Computed values

InBr [Fm-3m] | HSE06 | calculated VBM–CBM gap: 1.8 eV; vs expt.: InBr (Cmcm): band gap 2.13 eV (single crystal, 2 K, wavelength-modulated absorption)